Calculated properties

formula & symmetry & theory & volume in a learned potential, at its own relaxed structure [Å³ per atom] & formation energy in a learned potential, at its own relaxed structures [eV per atom] & energy above rivals in a learned potential, at its own relaxed structures [meV per atom] & measured \\
\hline
Sn$_2$BF$_7$ & No. 8 & the learned potential PET-MAD, at its own relaxed structure and not DFT's & 16.49 & -2.700 & 13 & Sn2BF7 (P21/c): volume 16.80 Å³/atom (diffraction) \\